Calculations on C2GdMo [Pnma] with r2SCAN yield a mean Gd Bader volume of 14.7 Å3, a mean Mo Bader volume of 12.6 Å3 and a mean C Bader volume of 12.9 Å3. With HSE06, we obtain for Al2BaHfO6 [R32] a computed E_g of 4.79 eV. Calculations on Ba2MgP2 [Ibam] with r2SCAN+rVV10 yield an energy above hull (E_hull) of 0.0 meV atom⁻¹, an energy of cohesion of 3.89 eV/atom and a volumetric mass density of 4.04 g/cm3. Calculations on C15 Cr2Hf with r2SCAN yield an average Hf vibrational frequency ω_av of 115 cm⁻¹ and an average Cr vibrational frequency ω_av of 214 cm⁻¹. Calculations on CoGeSm [Pnma] with r2SCAN yield a T_N (without 4f moments) of 320 K, a magnetic ordering temperature in the mean-field approximation with 4f moments omitted of 428 K, a paramagnetic Curie temperature θ_p with 4f moments omitted of -265 K, a bandwidth of the spin-wave dispersion of 291 meV and a maximum magnon velocity of 76 km s⁻¹. Calculations on AsBiO3 [P21/m] with r2SCAN shifted to the HSE06 gap + spin-orbit coupling yield a 589 nm refractive index along an indicatrix axis inclined at 3° to a of 2.26, an index of refraction at 589 nm almost perpendicular to the ab-plane of 2.33 and an index of refraction along b at a wavelength of 589 nm of 2.43. With r2SCAN, we obtain for Fe4Pt5Au [P4/mmm] a bulk modulus of 210 GPa. Calculations on a GdSi contact to SiGe(001) with r2SCAN yield an interfacial energy of 0.686 J/m^2. Calculations on electron carriers in Ag2S4SnSr [I222] with HSE06 + spin-orbit coupling yield a thermopower at 600 K for a doping level of 1e+18 cm⁻³ of -432 μV K⁻¹, a thermopower at 600 K for a doping level of 1e+19 cm⁻³ of -240 μV K⁻¹ and a thermopower at 600 K for a doping level of 1e+20 cm⁻³ of -85 μV K⁻¹. Calculations on the (20-23) facet of ScTc4Zr [P63mc] with r2SCAN yield a surface energy per unit area of 2.66 J/m^2. Calculations on B2 thallium chloride with optB88-vdW yield an elastic stiffness coefficient c33 of 46.6 GPa, an elastic stiffness coefficient c44 of 9.9 GPa and an elastic stiffness coefficient c66 of 9.9 GPa. Experiment gives TlCl (Pm-3m) a C44 of 7.6 GPa (single crystal). With r2SCAN, we obtain for AsCuIn2S2 [I-4m2] a density of states at the Fermi energy of 0.004 per eV per atom. With PBEsol, we obtain for Cl3PZn3 [Pm] a V/N of 23.7 Å³ per atom. Calculations on BCa2F12N [R-3m] (NSP calculation) with r2SCAN0 yield a volumetric mass density of 2.42 g/cm3. Calculations on barium zinc fluoride [Cmc21] with vdW-DF2 yield a ΔE_f of -3.40 eV/atom. With r2SCAN+rVV10, we obtain for the (110) facet of cerium diantimonide [Cmce] (CeSb2-terminated, with CeSb2 beneath) an E_vac − E_F of 3.74 eV. With revPBE0, we obtain for digallium pentatelluride [Cmc21] a computed E_g of 1.91 eV. As measured, Ga2Te5 (I4/m) has a smallest direct gap of 1.36 eV (film, optical absorption corrected for scattering). With r2SCAN, we obtain for a dilute solid solution of cobalt in Pt2Sn3 [P63/mmc] (remark: it replaces Pt) a ΔH_soln (at solute saturation) of 0.39 eV, a solute misfit volume of -8.4 Å³ per solute atom and an impurity magnetic moment of 0.6 μ_B. With r2SCAN, we obtain for Al2IrLa [Cmcm] a L* value of 76, a colour parameter a* of 2, a b* of 4 and a CIELAB chroma C* of 5. With HSE06, we obtain for Al5O15P3 [C2] a computed E_g of 6.86 eV. With r2SCAN, we obtain for Ag2Au3Sn2 [C2/m] a closest Au–Au contact distance of 2.76 Å, a d_NN(Au–Sn) of 2.76 Å and a d_NN(Ag–Au) of 2.86 Å. With r2SCAN shifted to the HSE06 gap, we obtain for Na3O12Pu4 [P-1] a RI at 589 nm (vibration direction 51° from b) of 2.27, an index of refraction at 589 nm for light polarized 26° from the c-axis of 2.38 and a 589 nm refractive index along an indicatrix axis inclined at 21° to a of 2.43. With r2SCAN, we obtain for amorphous Al41Si38Y21 oxide (remark: a learned potential made the glass) a formation energy per atom (ΔE_f) of -3.182 eV/atom. With r2SCAN+rVV10, we obtain for Ag(111) on SiO2(110) (rutile structure) (remark: this method failed a lab check: a work of adhesion's change between two substrates) a work of separation of 0.690 J/m^2, a work of adhesion (capped at twice the metal surface energy) of 0.694 J/m^2 and a contact angle of 116 deg. In the lab, Ag on SiO2 shows a work of adhesion of 0.174 J/m² (1373 K, liquid metal, in He-5%H2, sessile drop).